Calculated properties

AlAg₂Ti₂ (I4/mmm, no. 139) was studied in GGA-PBEsol, where its formation energy per atom equals -0.12 eV atom⁻¹. Within r2SCAN+U, CrBa₂O₄ (Pnma, no. 62) is found to have a formation energy per atom of -2.77 eV atom⁻¹. Within GGA-PBEsol, shandite-type Sn₂Ni₃S₂ is found to have a 300 K nanowire resistivity for a square cross section 8 nm on a side of 55.3 uOhm cm. MnNb2S4 (Pnnm) was studied in HSE06+D3, where its density equals 5.18 g/cm3. When Mn0.5NbS2 (alloy, hexagonal) is measured, the density is 4.71 g/cm³. Co7Ni (P63/mmc) was studied in r²SCAN, where its formation energy per atom equals 0.01 eV atom⁻¹. Within r²SCAN, L21 SnNi₂Mg is found to have a unit cell dimension a of 6.110 angstrom, a density of 7.583 g/cm3 and a nearest-neighbor distance averaged over all atoms of 2.646 angstrom. When SnNi2Mg (Fm-3m) is measured, a = 6.109 Å (Cu2AlMn type (L21)). Be₅Ni (F-43m, no. 216) was studied in r²SCAN, where its density equals 3.57 g/cm3, its atomisation energy per atom equals 4.19 eV atom⁻¹ and its D(EF) equals 0.17 per eV per atom. Within r2SCAN, from the optical spectrum, Ga₃SrGe (I4mm, no. 107) is found to have a Drude plasma energy ħω_p of 5.25 eV. Within a hybrid's calculation of manganese's light (HSE06 ΔSCF on r2SCAN+U's structure, scaled to measurement), CdRbPO₄ (P6₃, no. 173) is found to have an Eem(Mn²⁺) of 2.32 eV. Within SCAN, Pt is found to have a density of electronic states g(E) within roughly 0.4 eV on either side of the Fermi level of 1.407 states/eV per atom. Within GGA-PBEsol, CsCl-type AlIr (-1% biaxial strain in the (001) plane) (remark: without LO-TO splitting) is found to have a highest-frequency Γ mode without LO–TO splitting of 299 cm^-1. SnTiBa₂O₆ (P4mm, no. 99) was studied in r²SCAN, where its magnetization M equals 0.00 μB per atom. Within r²SCAN, NiYCaSi₂ (C2/m, no. 12) is found to have a magnetization M of 0.00 μB per atom. Within PBEsol+DMFT at 600 K, FeKO₂ (I-42d, no. 122) (double counting: following, kelvin: 600) is found to have a magnetic-ion PDOS normalized to the total DOS at the poorer DMFT gap edge (0 when the gap is absent or determined by a wide band) of 0.0 %. CoNa₃H₆ (Fm-3m, no. 225) was studied in r²SCAN, where its density equals 2.28 g/cm3, its decomposition energy (negative if stable) equals 20 meV per atom and its atomisation energy per atom equals 2.49 eV atom⁻¹. Within GGA-PBE, Co₄Fe₃La₂ (R-3m, no. 166) is found to have a magnetization M of 1.29 μB per atom. ZnO (F-43m, no. 216) (-4.5% uniaxial strain along [111]) was studied in GGA-PBE, where its theoretical band gap equals 0.68 eV. In the lab, unstrained ZnO (zinc blende, F-43m) shows a band gap of 3.27 eV. Within r²SCAN, Ta₂YN₂ (P-3m1, no. 164) is found to have a magnetization M of 0.00 μB per atom. Within r²SCAN, CoScAs (Pnma, no. 62) is found to have a density of 6.57 g/cm3, a decomposition energy (negative if stable) of 133 meV per atom, an atomisation energy per atom of 4.80 eV atom⁻¹ and a D(EF) of 0.19 per eV per atom. Within r2SCAN, from the Fermi surface, Pt₂PaTh (P2₁/c, no. 14) is found to have an average plasma frequency ωp of 2.80 eV. Within r2SCAN+rVV10, MgSrH₄ (Cmc2₁, no. 36) is found to have a volume of 12.2 Å³ per atom. SnPbI₂ (R-3m, no. 166) was studied in HSE, where its theoretical band gap equals 0.00 eV. Within GGA-PBEsol, WRuN (R3m) is found to have a lowest q = 0 optical phonon frequency ν_opt (minus sign if imaginary) of 146.1 cm^-1. Within r²SCAN, Cd₃MgCa₂ (P6₃/mmc, no. 194) is found to have a density of 4.81 g/cm3, a decomposition energy (negative if stable) of -7 meV per atom and a D(EF) of 0.47 per eV per atom. In₇LuP₈S₃₂ (C2, no. 5) (no spin) was studied in r2SCAN+rVV10, where its density equals 3.23 g/cm3 and its atomisation energy per atom equals 3.68 eV atom⁻¹. PdTeO₃ (C2/m, no. 12) was studied in HSE, where its theoretical smallest direct gap equals 1.76 eV. Within GGA-PBEsol, BN (F-43m) (+3% biaxial strain in the (110) plane) (remark: without LO-TO splitting) is found to have a highest-frequency Γ mode without LO–TO splitting of 1033 cm^-1. When unstrained BN (zinc blende (cubic), F-43m) is measured, the highest zone-centre phonon is 1056 cm⁻¹ (Raman scattering). GaInZnSe₄ (I-4, no. 82) was studied in GGA-PBEsol, where its formation energy per atom equals -0.59 eV atom⁻¹. Within HSE, CrB₂O₃F₂ (Cm, no. 8) is found to have a theoretical band gap of 4.48 eV. Within r²SCAN, CrLaLi₃N₃ (P-31m, no. 162) is found to have a density of 4.68 g/cm3 and an atomisation energy per atom of 4.17 eV atom⁻¹. Li3Mg2Pd3Ge3 (P3m1) was studied in GGA-PBEsol, where its volume equals 15.2 Å³ per atom. B20 GaPt (on the lattice of PtAl) was studied in GGA-PBE, where its theoretical band gap equals 0.00 eV. Measurements on unstrained GaPt (B20, P213) find a band gap of 0 eV (a metal, no gap).